DFT results

r²SCAN predicts that SrSbO3 in R-3 has a computed VBM–CBM gap of 1.6 eV.
AM05 gives rhombohedral B2PSb in R3m a computed VBM–CBM gap of 0.4 eV.
HSE predicts that Ca3NpHf2N6 in C2/m has a computed VBM–CBM gap of 0.8 eV.
HSE gives Ag2SnS2Te in Cmc21 (+1.5% uniaxial strain along [100], other dimensions held) a computed VBM–CBM gap of 1.2 eV.
r²SCAN predicts that rhombohedral Na3Sn2ClF6 in R-3c has a computed VBM–CBM gap of 3.7 eV. Experimentally, Na3Sn2ClF6 (R-3c) has a band gap of 3.88 eV (UV-vis-NIR diffuse reflectance).
HSE gives monoclinic C4H12O3P2 in C2/c a computed VBM–CBM gap of 7.3 eV.
HSE gives monoclinic C11H13FO4 in C2 a computed VBM–CBM gap of 5.2 eV.
HSE predicts that trigonal B4P3As in P3m1 (+2.4% shear, axes [11-20] and [1-100]) has a computed VBM–CBM gap of 1.4 eV.
sX-LDA predicts that orthorhombic TiMo2TaSi4 in Pmm2 has a computed VBM–CBM gap of 0.0 eV.
HSE gives orthorhombic BaB2Se6 in Cmce a computed VBM–CBM gap of 2.7 eV.
r2SCAN+SOC gives the (100) orthorhombic YWN3 surface in Ama2 (5.6-Å-thick slab) a computed VBM–CBM gap of 1.9 eV.
HSE predicts that stannite Cu2ZnGeS4 in I-42m has a computed VBM–CBM gap of 1.7 eV. Measurements on Cu2ZnGeS4 (I-42m) find a band gap of 2.25 eV (stannite, 300 K, direct).
HSE gives Cr2(PO4)(P2O7) in Cc a computed VBM–CBM gap of 1.4 eV.
HSE gives tetragonal BeIn2Se4 in I-4 a computed VBM–CBM gap of 2.2 eV.
HSE gives rhombohedral In3Al2Sb2As3 in R3m (uniaxial strain ε = +1% along [1-100]) a computed VBM–CBM gap of 0.2 eV.
HSE gives Ba6As3P in P21/c a computed VBM–CBM gap of 1.3 eV.
HSE gives trigonal RaV2F6 in P-31m a computed VBM–CBM gap of 3.1 eV.
GW (G₀W₀@HSE06) gives tetragonal Li4Ag5CuCd4In10S24 in P-4 (start: HSE06) a computed VBM–CBM gap of 1.3 eV.
DD-r2SCANH with spin-orbit coupling gives trigonal Ga3Mo4Se10S in P321 a computed VBM–CBM gap of 1.7 eV.
r²SCAN gives triclinic ScZrMn17 in P1 a computed VBM–CBM gap of 0.0 eV.
HSE gives monoclinic Mn2P4O13 in P21/c a computed VBM–CBM gap of 3.4 eV.
r²SCAN gives monoclinic YCu3Sc2S6 in P2/m a computed VBM–CBM gap of 1.1 eV.
HSE predicts that the (110) tetragonal Hf2PdCu surface in P4/mmm (9.2-Å-thick slab) has a computed VBM–CBM gap of 0.0 eV.
HSE06+D3 gives tetragonal PbBiO2Br in I4mm a computed VBM–CBM gap of 2.6 eV. Measurements on PbBiO2Br (alloy, I4/mmm) find a band gap of 2.3 eV (absorption edge in diffuse reflectance at ambient pressure).